HfVRuNi (P4mm), lattice parameters set to HfTiRuNi values / r²SCAN / net magnetic moment: 0.50 μB per atom
Mn3(BO3)2 (Pnnm), at 300 K / r2SCAN+U / cubic forces at classical thermal displacements percent of harmonic: 14 / four phonon percent of heat carrying phonons scattering: 7 / tunnelling percent of conductivity: 11
WNi$_{4}$ (R-3m), lattice parameters set to WPd$_{4}$ values / HISS / calculated band gap: 0.00 eV
Ca$_{3}$Al$_{2}$Si$_{3}$O$_{12}$ (Ia-3d) / a hybrid's calculation of manganese's light (HSE06 ΔSCF on r2SCAN+U's structure, scaled to measurement) / energy of Mn²⁺'s emission: 2.16 eV
scandium monotelluride (P6$_{3}$/mmc) / PET-OMat-S (machine-learned potential) / lowest optical phonon at the zone centre (negative if imaginary): 72.01 cm⁻¹
US₂Br₂ (#12) / r2SCAN+rVV10 / mean electron effective mass: 22.00 electron masses
Y$_{2}$ScAl$_{2}$ (P4/mbm) / r²SCAN / width of hyperbolic range: 0.00 eV / mean interband ε2 from 800 to 2500 nm: 43
C$_{7}$H$_{4}$IN (P2$_{1}$/c) / r2SCAN+rVV10 / field gradient Vzz (N): -7.99 ×10²¹ V/m² / field gradient's asymmetry (N): 0.11 / quadrupole coupling size (N): 3.95 MHz / highest NQR line (N): 3.07 MHz / field gradient Vzz (I): 109 ×10²¹ V/m² / field gradient's asymmetry (I): 0.10
AgCu$_{2}$PdF$_{8}$ (C2/m) / r²SCAN / vibrational free energy (50 K): 43 meV/atom / vibrational free energy (100 K): 40 meV/atom / vibrational free energy (200 K): 25 meV/atom / vibrational free energy (298 K): 0.0 meV/atom / vibrational free energy (600 K): -116 meV/atom / vibrational free energy (1000 K): -328 meV/atom
LaY$_{3}$O$_{6}$ (C2) / r²SCAN / calculated non-polar reference's band gap: 3.31 eV
TlBa$_{2}$LaF$_{8}$ (I-4m2) / r2SCAN shifted to the HSE06 gap / refractive index at long wavelengths: 1.60 / electronic permittivity: 2.57 / refractive index at 589 nm: 1.62 / birefringence at long wavelengths: 0.001 / birefringence at 589 nm: 0.002 / Abbe number: 53
Ru3Ir5 (Cmmm) / r²SCAN / states at Fermi level with spin-orbit coupling: 0.93 per eV per atom / cohesive energy with spin-orbit coupling: 6.33 eV/atom
tetragonal BaTiO$_{3}$(110) covered by tetragonal AgGaS$_{2}$(101), coincidence cell 2 / r2SCAN+rVV10 with HSE06 band edges / valence offset (film less substrate): 1.36 eV / conduction offset (film less substrate): 0.345 eV
Zn$_{2}$BeO$_{3}$ (Imm2) / r²SCAN (remark: signs depend on the cell's orientation) / Pockels coefficient (r51): -2.43 pm/V / Pockels coefficient (r13): -2.01 pm/V / Pockels coefficient (r23): 1.52 pm/V / Pockels coefficient (r42): 1.21 pm/V / Pockels coefficient (r33): -0.76 pm/V
In$_{2}$AlN$_{3}$ (Cmc2$_{1}$) / GGA-PBEsol / calculated least direct gap: 0.95 eV
Cs$_{3}$KCr$_{2}$Br$_{9}$ (P-3m1) / r2SCAN+U+rVV10 / magnetisation: 0.17 T
YNi$_{2}$Ge$_{2}$ (I4/mmm) / r2SCAN+rVV10 / net magnetic moment: 0.00 μB per atom
Ta$_{2}$Ru$_{3}$Sn$_{2}$ (R3m), holes / r2SCAN with spin–orbit coupling (remark: The undoped crystal's own electrons and holes change the coefficient by 10 μV/K or more up to 10¹⁹ per cm³ at 600 K and up to 10¹⁹ at 900 K, and the second set's often at heavier doping and lower temperature too. Those values hang on the gap, and on giving electrons and holes the same relaxation time. HSE06 gives these bands a gap of 0.84 eV) / Seebeck coefficient at 900 K (doping 1e+18 per cm³): 6 μV/K / Seebeck coefficient at 900 K (doping 1e+19 per cm³): 187 μV/K / Seebeck coefficient at 900 K (doping 1e+20 per cm³): 300 μV/K / Seebeck coefficient at 900 K (doping 1e+21 per cm³): 130 μV/K
ordered CoGa$_{0.75}$Al$_{0.25}$ (P4/mmm) / r²SCAN / nearest neighbours (Co–Ga): 2.46 Å / nearest neighbours (Co–Al): 2.47 Å
MgHg4STe4 (I-4m2), -0.75% biaxial strain in the (001) plane / r²SCAN / energy relative to the unstrained cell: 0.452 meV/atom / mean in-plane stress, positive in tension: -0.294 GPa
Li$_{2}$Co$_{12}$P$_{7}$ (P-6) / r²SCAN / formation energy: -0.54 eV per atom
CdGaSbS (R3m), Sb on S's site / r2SCAN+rVV10 with HSE06 band edges / transition level above valence band (0/-1): 0.03 eV / transition level below conduction band (0/-1): 0.88 eV
PbSe$_{3}$ (P2$_{1}$/m), (10-1) surface plane, Se-terminated, with Se and Pb beneath, from the bulk band edges / r2SCAN+rVV10 / surface electron affinity: 4.59 eV
ScCrTeO$_{6}$ (P-31c) / r2SCAN+U / net magnetic moment: 0.00 μB per atom